Magnéli phase V4O7 by PBE0 -> theoretical direct band gap 2.94 eV [measured: band gap 0.15 eV]
HfBa3Se5 in P-1 by DFT-r2SCAN -> theoretical direct band gap 1.53 eV
SnTlBrF2 in P21/m by DFT-HSE06 -> theoretical direct band gap 3.59 eV, theoretical band gap including spin-orbit coupling 3.28 eV, theoretical direct band gap with SOC 3.43 eV
GaLiSiO4 in Pna21 by DFT-r2SCAN -> theoretical direct band gap 5.05 eV
VBa2Se3F2 in Pnma by DFT-r2SCAN -> theoretical direct band gap 0.70 eV
ZnNa2Ge2Se6 in I4/mcm by r²SCAN+rVV10 -> theoretical direct band gap 1.74 eV
SrInAlS4 in Cmcm by r²SCAN+rVV10 -> theoretical direct band gap 1.93 eV
ZnY2Te4 in Pnma by DFT-HSE06 -> theoretical direct band gap 1.67 eV, theoretical band gap including spin-orbit coupling 1.35 eV, theoretical direct band gap with SOC 1.35 eV
K2OsO3 in P63/m by DFT-HSE06 -> theoretical direct band gap 3.24 eV
BeO in I4/m by DFT-HSE06 -> theoretical direct band gap 8.39 eV, theoretical band gap including spin-orbit coupling 8.39 eV [measured: BeO (P63mc): band gap 10.6 eV; BeO (wurtzite, P63mc): band gap 10.6 eV]
Mg4ZnSe5 in R3m by HSEsol -> theoretical direct band gap 2.95 eV, theoretical band gap including spin-orbit coupling 2.81 eV, calculated density 3.68 g cm⁻³, energy above the convex hull of competing phases 34 meV atom⁻¹
Au2B2Se3S in C2 by DFT-r2SCAN -> theoretical direct band gap 1.29 eV, theoretical band gap including spin-orbit coupling 1.21 eV